Formula  Space group  Case  Functional  Result  lab value
SnS2 on GeBi2Te4  -  -  HSE06 with r²SCAN's spin-orbit shift  calculated bandgap of SnS₂ 2.46 eV  -
AgBi₂O₃F  P2₁/m  -  vdW-DF3-opt1  calculated max. energy gap near E_F 1.508 eV; calculated gap between the highest occupied and lowest unoccupied levels 1.508 eV  -
Ba₂AlSe₄  P2₁/c  -  r²SCAN+rVV10  bulk modulus K 36 GPa  -
Cs2LaYSe4  P2/m  -  r²SCAN+rVV10  mean Bader atomic volume of cesium 38.0 Å³; mean Bader atomic volume of lanthanum 22.2 Å³; mean Bader atomic volume of yttrium 15.8 Å³; mean Bader atomic volume of selenium 39.2 Å³  -
La₄Ti₃O₁₂  R3̄  point defect Au(Ti) (site 1 of 2), on 1 of 6 sublattice sites  r²SCAN+D3(BJ)-ATM  calculated max. energy gap near E_F 0.779 eV; calculated gap between the highest occupied and lowest unoccupied levels 0.779 eV  undoped La4Ti3O12 (R-3): band gap = 3.95 eV (powder, diffuse reflectance onset)
Rb₂U₃TcO₁₂  R3̄m  -  r2SCAN  unsigned quadrupole coupling constant (QCC) of Tc 2.75 MHz; highest Tc NQR frequency 0.458 MHz  -
Cu on BAs(110)  -  -  r2SCAN  interfacial energy 1.46 J m⁻²  -
KUO₃Br  Cmcm  -  r2SCAN  hole effective mass along the a axis 2.1 m₀; hole eff. mass (c direction) 2.2 m₀  -